DFT results

cubic Rh17 S15 (Pm-3m)
functional: r²SCAN
distance to the convex hull: 0.0 meV per atom
E_coh per atom: 4.83 eV per atom
total density of states (TDOS) at E_F: 0.44 per eV per atom
unenhanced Sommerfeld coefficient γ: 33.6 mJ/(mol K²)
mass per unit volume: 7.53 g cm⁻³
experimental value: Sommerfeld coefficient 108.5 mJ/(mol K²) (at low temperatures, by heat capacity, on a single crystal)

tetragonal Ru5 Sc2 Si2 Zn1 (P4/mbm)
functional: r²SCAN
distance to the convex hull: 28 meV per atom
E_coh per atom: 5.64 eV per atom
total density of states (TDOS) at E_F: 0.57 per eV per atom
unenhanced Sommerfeld coefficient γ: 13.4 mJ/(mol K²)
mass per unit volume: 8.06 g cm⁻³

CaMg2Pd2 (P4/mbm)
functional: r²SCAN
distance to the convex hull: 71 meV per atom
E_coh per atom: 3.32 eV per atom
total density of states (TDOS) at E_F: 0.38 per eV per atom
unenhanced Sommerfeld coefficient γ: 4.50 mJ/(mol K²)
mass per unit volume: 5.25 g cm⁻³

trigonal Fe4 Nb1 W1 (P-3m1)
functional: r²SCAN
distance to the convex hull: 84 meV per atom
E_coh per atom: 5.45 eV per atom
total density of states (TDOS) at E_F: 0.80 per eV per atom
unenhanced Sommerfeld coefficient γ: 11.34 mJ/(mol K²)
mass per unit volume: 10.4 g cm⁻³
E_form (SOC): 0.060 eV per atom

orthorhombic Rh2 S2 Y7 (Imm2)
functional: r²SCAN
distance to the convex hull: 65 meV per atom
E_coh per atom: 5.28 eV per atom
total density of states (TDOS) at E_F: 0.56 per eV per atom
unenhanced Sommerfeld coefficient γ: 14.5 mJ/(mol K²)
mass per unit volume: 5.59 g cm⁻³

monoclinic In3 Mg2 Zn1 (Cm)
functional: r²SCAN
distance to the convex hull: 84 meV per atom
E_coh per atom: 2.05 eV per atom
total density of states (TDOS) at E_F: 0.34 per eV per atom
unenhanced Sommerfeld coefficient γ: 4.86 mJ/(mol K²)
mass per unit volume: 5.69 g cm⁻³

tetragonal C1 Rh1 Ru2 Y1 (P4/mmm)
functional: r²SCAN
distance to the convex hull: 40 meV per atom
E_coh per atom: 6.28 eV per atom
total density of states (TDOS) at E_F: 0.44 per eV per atom
unenhanced Sommerfeld coefficient γ: 5.15 mJ/(mol K²)
mass per unit volume: 9.51 g cm⁻³

Ba3Ga3Ge2 (Cmcm)
functional: r²SCAN
distance to the convex hull: 53 meV per atom
E_coh per atom: 3.41 eV per atom
total density of states (TDOS) at E_F: 0.27 per eV per atom
unenhanced Sommerfeld coefficient γ: 5.04 mJ/(mol K²)
mass per unit volume: 5.39 g cm⁻³